Computed values

Q: What does r2SCAN meta-GGA give for BiAlO$_{4}$ (space group Cmmm)?
A: The electron effective mass along [100] is 0.14 m₀, the electron effective mass along b is 0.21 m₀ and the electron effective mass m$_{e}$* along the c direction is 0.22 m₀.

Q: What does r²SCAN+U give for LiCuP3O9 (space group P-1)?
A: The Curie–Weiss temperature is 0.58 K.

Q: What does r2SCAN meta-GGA give for YMg5Ir2 (space group Immm)?
A: The principal component of the electric field gradient at the yttrium site is 12.9 ×10²¹ V/m² and the Y quadrupolar asymmetry parameter η$_{Q}$ is 0.06.

Q: What does r²SCAN+rVV10 give for ZrSiTe (space group P4/nmm)?
A: The bulk modulus K is 53 GPa.
Experiment gives it a bulk modulus of 40.9 GPa (single crystal, high-pressure single-crystal X-ray diffraction).